First-principles data

## amorphous aluminum-oxygen (40 at.% Al and 60 at.% O), Ge incorporated on the Al site
hybrid DFT (HSE06) results
remark: this method failed its lab check; a learned potential made the glass
site-to-site standard deviation of the ε(+1/0) transition level relative to the valence band maximum: 0.43 eV
site-to-site standard deviation of the ε(0/-1) transition level relative to the valence band maximum: 0.31 eV
site-to-site standard deviation of the ε(+1/-1) transition level relative to the valence band maximum: 0.16 eV

## ordered Mg₀.₅Zn₀.₅S (space group No. 8)
DFT (r2SCAN) results
electron effective mass for density of states calculations: 0.25 m_e
Nc at room temperature: 3.1e+18 cm⁻³
energy difference between the first and second conduction bands: 0.60 eV
effective mass of holes: 1.6 m_e
density of states effective mass of holes: 2.7 m_e
effective density of states in the valence band at room temperature: 1.1e+20 cm⁻³

## Hf2NiIr (space group P21/m)
DFT (r2SCAN) results
Hf 5d contribution to N(EF) in states per eV per Hf atom: 0.73
Ni 3d contribution to N(EF) in states per eV per Ni atom: 0.29
Ir 5d contribution to N(EF) in states per eV per Ir atom: 0.21

## chromium iridium boride Cr₂IrB₂ (space group No. 63)
DFT (r2SCAN) results
Ir-site μ_spin magnitude (incl. SOC): 0.15 μ_B

## Ca₄SiN₄ (space group No. 14), Al incorporated on the Si sublattice
r2SCAN with HSE06 band edges results
remark: further charges may be stable
luminescence band width at room temperature for capture of an electron by the defect with charge 0: 0.50 eV

## lanthanum tantalum telluride LaTaTe₄ (space group No. 36)
SG4 results
remark: doubtful: it relaxed to a cell whose proportions differ from the given one's by over 8%
density of states within about 0.4 eV of the Fermi energy: 0.461 states/eV per atom

## α-SrCN2 (space group Pnma), O on N's site, site 4c at 0.42 0.25 0.32, in the growth that favours it most
r2SCAN with HSE06 band edges results
defect formation energy E^f for a mid-gap Fermi level: 1.72 eV

## CrFeRh₂ intermetallic (space group No. 47)
DFT (r2SCAN) results
logarithmic derivative of the magnetic moment with respect to volume: 0.90
hydrostatic bulk modulus: 202 GPa

## BaYZn4 (space group P6/mmm)
DFT (r2SCAN) results
Ba 5d contribution to N(EF) in states per eV per Ba atom: 0.85
Y 4d contribution to N(EF) in states per eV per Y atom: 1.10
Zn 3d contribution to N(EF) in states per eV per Zn atom: 0.006

## BaCoN3 (space group C2/m)
r2SCAN and HSE06 results
max. polar LO freq.: 1932 cm-1

## strontium scandium oxide Sr₄ScO₅ (space group No. 164)
DFT (r2SCAN) results
formation energy from the elements: -2.91 eV/atom

## Ra2SiO4 (space group Pnma)
DFT (r2SCAN) results
formation energy from the elements: -3.16 eV/atom

## Sc₄AsS₂ (space group No. 63)
DFT (r2SCAN) results
remark: metallic, and in good metals electrons carry most of the heat
K/G: 1.94
speed of longitudinal sound waves: 6.47 km/s
S-wave velocity VS: 3.57 km/s
mean sound velocity vm: 3.98 km/s
θD: 443 K
minimal lattice thermal conductivity (k_min): 1.1 W m⁻¹ K⁻¹

## In8Sn3Bi2 (space group C2/m)
DFT (r2SCAN) results
plasma energy ħω_p: 5.42 eV
Fermi velocity vF (rms): 8.24 ×10⁵ m/s
λ × ρ0: 14.7 ×10⁻¹⁶ Ω m²
smallest intraband plasma frequency: 5.12 eV
maximum plasma energy ħω_p: 5.56 eV
ρλ product along the best axis: 14.2 ×10⁻¹⁶ Ω m²

## potassium sodium iron chloride K₃NaFeCl₆ (space group No. 12)
r2SCAN+U+rVV10 results
magnetic moment per atom: 0.00 μ_B/atom

## PrZn₂ intermetallic (space group No. 74)
DFT (r2SCAN) results
highest phonon frequency ω_max: 182 cm-1
mean phonon frequency: 113 cm-1
Debye temperature from the first moment of the phonon density of states: 216 K
width of the widest forbidden frequency range between phonon bands: 0 cm-1
E_ZPE: 20.9 meV atom⁻¹
mass-specific isochoric heat capacity at 298 K: 0.268 J/(g K)

## VSb2 (space group I4/mcm), -3% biaxial strain in the (110) plane
SG4 results
wavenumber of the lowest-lying optical phonon at the Brillouin zone centre (negative if imaginary): 114.1 cm-1

## potassium cadmium zirconium sulfide K₂CdZr₃S₈ (space group No. 160)
DFT (r2SCAN) results
non-SOC r2SCAN band gap: 1.45 eV

## Sr2IrO4 (space group I4/mmm), (001) surface, ending in O over Sr
DFT (r2SCAN) results
work function: 2.55 eV

## TiVAl₆ intermetallic (space group No. 123)
DFT (r2SCAN) results
formation energy from the elements: -0.31 eV/atom

## Ce2BiN (space group P4/nmm)
r2SCAN+rVV10 results
V/N: 25.8 Å^3/atom

## Li₄OI₂ (space group No. 139)
WC results
calculated smallest valence-to-conduction band gap at the same k-point: 4.399 eV

## barium strontium manganese oxide BaSrMnO₄ (space group No. 107), at T = 300 K
r2SCAN+U results
cubic anharmonic force as a percentage of the harmonic force at classical thermal displacements: 14
100 × τ_4ph⁻¹/τ_total⁻¹ for heat-carrying modes: 5
coherence contribution to lattice thermal conductivity in percent: 4

## barium ruthenium oxide Ba₂Ru₃O₁₀ (space group No. 12), at T = 300 K
DFT (r2SCAN) results
κL: 1.6 W m⁻¹ K⁻¹
κ_lat without phonon-isotope scattering: 1.6 W m⁻¹ K⁻¹
phonon thermal conductivity for a grain size of 100 nm: 1.4 W m⁻¹ K⁻¹
thermal diffusivity α (lattice only): 0.65 mm²/s
CV per unit volume: 2.49 MJ/(m³ K)
heat-capacity-weighted anharmonic linewidth-to-frequency ratio in percent: 3.1

## yttrium scandium copper silicide YSc₂Cu₄Si₄ (space group No. 71)
DFT (r2SCAN) results
formation energy from the elements: -0.67 eV/atom

## β-Si₃N₄, shear strain of +2.25% between the [0001] and [112̄0] directions
PET-OMAD-S (machine-learned potential) results
remark: without LO-TO splitting
highest-frequency Γ mode without LO–TO splitting: 1027 cm-1
experiment: unstrained Si3N4 (P63/m): highest zone-centre phonon 1047 cm⁻¹ (Raman)

## IrNb3(PO4)6 (space group R3)
DFT (r2SCAN) results
⟨ħω_LO⟩: 84 meV

## SrCa2Ti2O7 (space group I4/mmm)
DFT (r2SCAN) results
remark: has imaginary modes
largest imaginary phonon frequency: -130 cm-1
highest phonon frequency ω_max: 854 cm-1
highest zone-centre LO frequency: 792 cm-1

## amorphous Dy0.6Al0.4O1.5 on 4H-SiC
dielectric-dependent PBE0 results
remark: a learned potential made the glass; 4f levels left out
calculated insulator band gap: 6.259 eV

## zinc telluride ZnTe (space group No. 186), F incorporated on the Te sublattice, on the 2b lattice site, (x, y, z) = (1/3, 2/3, 0.84)
hybrid DFT (HSE06) results
(1+/1−) charge transition level above the VBM: 1.38 eV
(1+/1−) charge transition level below the CBM: 0.95 eV

## TiAu₆Sn intermetallic (space group No. 12), (001) in-plane biaxial strain of +2.25%
DFT (r2SCAN) results
density of states within about 0.2 eV of the Fermi energy: 0.473 states/eV per atom
E(ε) − E(0): 4.677 meV atom⁻¹
mean in-plane normal stress in the tension-positive convention: 1.911 GPa

## K₇O₂I₃ (space group No. 65)
r2SCAN+rVV10 results
ρ_calc: 3.06 g/cm3